DFT results

C$_{6}$H$_{8}$AgIN$_{2}$ (P$\bar{1}$) by r2SCAN+rVV10 => modulus of rigidity (G) 4.2 GPa, elastic modulus (E) 11.3 GPa, lateral contraction ratio ν 0.35, density ρ 2.76 g/cm^3, inverse volume compressibility 12.0 GPa, A$_{U}$ 5.2
AgNbRb$_{2}$S$_{4}$ (Fddd), hole carriers by HSE06+SOC => Seebeck coefficient at 300 K and a carrier concentration of 1e+18 cm⁻³ 633 μV/K, Seebeck coefficient at 300 K and a carrier concentration of 1e+19 cm⁻³ 435 μV/K, Seebeck coefficient at 300 K and a carrier concentration of 1e+20 cm⁻³ 243 μV/K, Seebeck coefficient at 300 K and a carrier concentration of 1e+21 cm⁻³ 90 μV/K
ordered In$_{0.5}$Ga$_{0.5}$P$_{0.25}$Sb$_{0.75}$ (R3m) by hybrid DFT (HSE06) => atomic volume 29.5 Å3/atom
MgO (Fm-3m), temperature: 300 by DFT (r2SCAN) => r2SCAN BTE lattice thermal conductivity along c at 300 K 58.23 W/m-K, r2SCAN isotope effect P = (κ$_{pure}$ − κ$_{nat}$)/κ$_{nat}$ on the lattice thermal conductivity at 300 K 14.2 %; vs experiment: thermal conductivity = 60 W/(m K) (295 K)
HgO$_{7}$P$_{2}$Pd (C2/c), at a temperature of 300 K by DFT (r2SCAN) => median group velocity v$_{g}$ of the heat carriers 1.9 km s⁻¹
ordered Sc$_{0.25}$Al$_{0.75}$N (Pmn2$_{1}$) by DFT (r2SCAN) => density ρ 3.35 g/cm^3, formation energy ΔE$_{cp}$ relative to the most competing phases 112 meV atom⁻¹, energy of cohesion 5.90 eV/atom
Br$_{6}$CuIrRb (C2) by hybrid DFT (HSE06) => largest absolute integrated magnetization in any Cu atomic sphere 0.61 μB
NiRbSe$_{3}$U (Cmcm) by r2SCAN+rVV10 => size of the spin moment per nickel atom with spin-orbit interaction included 0.78 μB, size of the spin moment per uranium atom with spin-orbit interaction included 1.78 μB, net spin magnetisation including spin-orbit coupling 0.91 μB per formula unit
BiRb$_{6}$Sb (P$\bar{6}$m2) by r2SCAN+rVV10 => energy above hull (E$_{hull}$) 4 meV atom⁻¹, energy of cohesion 1.79 eV/atom, density ρ 3.57 g/cm^3, spin-orbit-corrected formation energy per atom -0.493 eV/atom
ordered Cd$_{0.5}$Zn$_{0.5}$Se$_{0.5}$S$_{0.5}$ (R3m) by r2SCAN+SOC (remark: The undoped crystal's own electrons and holes change the coefficient by 10 μV/K or more up to 10¹⁸ per cm³ at 900 K, and the second set's often at heavier doping and lower temperature too. Those values hang on the gap, and on giving electrons and holes the same relaxation time. r2SCAN usually makes a gap too narrow. HSE06 gives these bands a gap of 1.49 eV) => S (undoped, 600 K) -572 μV/K, S (undoped, 900 K) -402 μV/K
ZnN6 (C2) by DFT-PBEsol => computed widest DOS gap near the Fermi level E$_{F}$ 3.497 eV, computed ε(lowest unoccupied) − ε(highest occupied) 3.497 eV
Ca2Pd3Sn2 (R3m) by PET-OMAD-S (machine-learned potential) => lowest optical phonon frequency at Γ (imaginary shown as negative) 68.06 cm-1
anti-CdI2-type OTi$_{2}$, As incorporated on the Ti sublattice, on 1 of 18 sublattice sites by DFT-PBEsol => substitution energy E$_{sub}$ 1.02 eV
AlRhSr$_{2}$ (R3m) by DFT (r2SCAN) => formation energy -0.47 eV/atom
CoNiPd$_{2}$ (P4/mmm) by DFT (r2SCAN) => Im ε$_{inter}$ at ħω = 0.5 eV 38, Im ε$_{inter}$ at ħω = 0.75 eV 37, Im ε$_{inter}$ at ħω = 1 eV 32, Im ε$_{inter}$ at ħω = 1.25 eV 29, Im ε$_{inter}$ at ħω = 1.5 eV 27, Im ε$_{inter}$ at ħω = 2 eV 23
C5H11GdO8 (P21/m) by hybrid DFT (HSE06) => computed energy gap 6.82 eV
Zr2TiAg (P4/mmm), (001) surface, ending in Ag over Zr by DFT (r2SCAN) => workfunction 3.65 eV
PtSn$_{4}$Y$_{2}$ (Amm2) by DFT (r2SCAN) => Y 4d contribution to N(E$_{F}$) in states per eV per Y atom 0.41, Pt 5d contribution to N(E$_{F}$) in states per eV per Pt atom 0.16, Sn 5s contribution to N(E$_{F}$) in states per eV per Sn atom 0.026, Sn 5p contribution to N(E$_{F}$) in states per eV per Sn atom 0.21
MnNi$_{4}$Pt (Cmmm) by DFT (r2SCAN) => Im ε$_{inter}$ at ħω = 3 eV 15, Im ε$_{inter}$ at ħω = 5 eV 5.6
Ca$_{2}$GePd$_{2}$ (Fdd2) by DFT (r2SCAN) => Ca 3d contribution to N(E$_{F}$) in states per eV per Ca atom 0.16, Pd 4d contribution to N(E$_{F}$) in states per eV per Pd atom 0.097, Ge 4s contribution to N(E$_{F}$) in states per eV per Ge atom 0.024, Ge 4p contribution to N(E$_{F}$) in states per eV per Ge atom 0.26
SiGe(110) [F$\bar{4}$3m]/NdS$_{2}$(100) [P2$_{1}$/c] by r2SCAN+rVV10 with HSE06 band edges (remark: 4f levels left out) => valence band step from the substrate to the film 0.93 eV, conduction band step from the substrate to the film 0.92 eV
LiO$_{7}$PV$_{2}$ (P2$_{1}$) by r2SCAN+U => avg. Bader vol. (Li) 3.1 Å^3, avg. Bader vol. (V) 7.3 Å^3, avg. Bader vol. (P) 2.7 Å^3, avg. Bader vol. (O) 13.8 Å^3
Li$_{2}$O$_{4}$SiSr (P3$_{1}$21) by r2SCAN+U ΔSCF, scaled to measurement => predicted lowest Ce³⁺ 4f → 5d excitation energy 3.30 eV
Bi$_{2}$MnNiO$_{6}$ (C2/c) by Boltzmann equation in r2SCAN+U => κ$_{C}$/(κ$_{P}$ + κ$_{C}$) at T = 300 K (r2SCAN+U phonon BTE) 18.79 %, average phonon linewidth-to-frequency ratio at 300 K from the Boltzmann transport equation with r2SCAN+U 3.41 %